DFT results

formula; space group; system; theory; remark; result; expt.
rhombohedral Sc₃GaO₆; No. 148; (112̄3)-oriented surface; DFT-r2SCAN; -; specific surface energy 1.45 J/m²; -
rhombohedral sodium lutetium sulfide; No. 166; Sᵢ defect; r2SCAN with HSE06 band edges; -; "ZPL of the conduction-band-to-defect transition (initial charge state +1) 2.78 eV; Franck–Condon relaxation energy on electron trapping by the +1 charge state 0.53 eV; average phonon energy ⟨ħω⟩ for electron trapping at a defect of charge +1 29 meV; lower limit of the Huang-Rhys parameter for electron capture at q = +1 18.4; classical barrier for electron capture by multiphonon emission at a center of charge +1 2.42 eV; free-to-bound emission peak (radiative electron capture, initial q = +1) 2.25 eV"; -
rhombohedral CaAg₄P₂; No. 166; -; DFT-PBEsol; -; lowest optical phonon frequency at Γ (imaginary shown as negative) 61.61 1/cm; -
tetragonal NbCoAl₅; No. 123; -; DFT-r2SCAN; -; "average Bader charge of Nb -0.14 e; average Bader charge of Co -4.07 e; average Bader charge of Al 0.84 e"; -
orthorhombic CrNiP; No. 62; -; DFT-r2SCAN; -; "orbital-resolved DOS at E_F for Cr 3d (eV⁻¹ per Cr atom) 0.23; orbital-resolved DOS at E_F for Ni 3d (eV⁻¹ per Ni atom) 0.093; orbital-resolved DOS at E_F for P 3p (eV⁻¹ per P atom) 0.080"; -
zeolite Li-A(BW) (LiAlSiO₄·H₂O); -; -; DFT-r2SCAN; -; "energy above the convex hull 5 meV atom⁻¹; E_coh 5.31 eV/atom; ρ_calc 2.27 g/cm³"; -
orthorhombic Ta₂Ge; No. 62; single yttrium impurity atom; DFT-r2SCAN; it replaces Ta; "enthalpy of solution at saturation 0.66 eV; solute misfit volume 8.7 Å³ per solute atom"; -
wurtzite zinc monoselenide; -; Si_Se defect, 1 in 18; DFT-r2SCAN; -; "a-axis lattice constant 3.987 angstrom; lattice parameter c 6.617 angstrom; average of the 4 shortest interatomic distances from the doping site 2.439 angstrom; relative change in volume per atom 0.054 %"; -
Hf₄TiSSe₉; -; neutral V_Hf defect (site 1 of 4) in a sheet, 30-atom cell; DFT (LDA); doubtful: the moment doesn't fit the electron count, so bands are partly filled on this k-mesh; "net spin magnetization integrated over the cell 0.667 μ_B; highest spin moment of any atom 0.263 μ_B"; -
orthorhombic SnAl₂GeP₄; No. 42; -; DFT-r2SCAN; -; formation enthalpy -0.22 eV/atom; -
orthorhombic Y₅Bi₃; No. 62; -; r2SCAN+rVV10; -; bulk elastic modulus 63 GPa; -
monoclinic Zr₅O₂N₅; No. 12; (2 0 3̄)-oriented surface; DFT-r2SCAN; -; vacuum work function 4.03 eV; -
Ag2Bi4Te7; R-3m; -; DFT-HSE06; -; calculated band gap E_g 0.17 eV; -
GeSi2C2Sn; P1; neutral C vacancy (site 1 of 3), 24-atom cell, from the pure elements; DFT-r2SCAN; -; formation energy E_f -0.84 eV; -
monoclinic BaSr₄Ca₈; No. 12; (0 1 0)-oriented surface, 8.5 Å film; MACE-MPA-0 (machine-learned potential); -; specific surface energy 0.35 J/m²; -
CeB4O6(OH)2Cl; Cc; -; r2SCAN+U; -; "separation of the two highest valence bands in the VBM spin channel 0.00 eV; ΔE to VB top of opposite spin 2.11 eV"; -
monoclinic C₅H₅ClN₂; No. 14; -; r2SCAN+rVV10; -; "m_h at 3° to [100] 1.8 m0; hole effective mass along the b axis 11 m0; effective hole mass along a direction tilted 3° from the normal to the a–b plane 49 m0"; -
tetragonal Ru₂TiAl; No. 123; -; DFT-r2SCAN; -; "orbital-resolved DOS at E_F for Ru 4d (eV⁻¹ per Ru atom) 0.63; orbital-resolved DOS at E_F for Ti 3d (eV⁻¹ per Ti atom) 0.55; orbital-resolved DOS at E_F for Al 3p (eV⁻¹ per Al atom) 0.22"; -
orthorhombic KHfBr₂Cl; No. 63; -; MACE-MPA-0 (machine-learned potential); -; maximum zone-centre phonon frequency ω_max of the modelled cell 206.1 1/cm; -
orthorhombic ZnInAlO₄; No. 63; Mg_In defect; r2SCAN with HSE06 band edges; further charges may be stable; "ZPL of the conduction-band-to-defect transition (initial charge state 0) 2.15 eV; Franck–Condon relaxation energy on electron trapping by the 0 charge state 1.14 eV; average phonon energy ⟨ħω⟩ for electron trapping at a defect of charge 0 59 meV; lower limit of the Huang-Rhys parameter for electron capture at q = 0 19.3; classical barrier for electron capture by multiphonon emission at a center of charge 0 0.22 eV; free-to-bound emission peak (radiative electron capture, initial q = 0) 1.00 eV"; -
monoclinic AuCuZn₄; No. 12; -; PET-OMat-S (machine-learned potential); -; bulk elastic modulus 99 GPa; -
P-31m Ta2N(10-10) on R-3m NaN3(01-12); -; -; r2SCAN+rVV10; -; "shortest interatomic distance across the interface 1.95 angstrom; interface dipole 1.13 eV"; -
indium monoantimonide-IV; No. 63; -; HSE12; -; calculated band gap E_g 0.00 eV; InSb (zinc blende, F-43m): band gap 0.17 eV (300 K, FTIR transmittance)
α-nickel sulphide; No. 194; -; DFT-PBE; -; net spin moment 0.00 μB per atom; -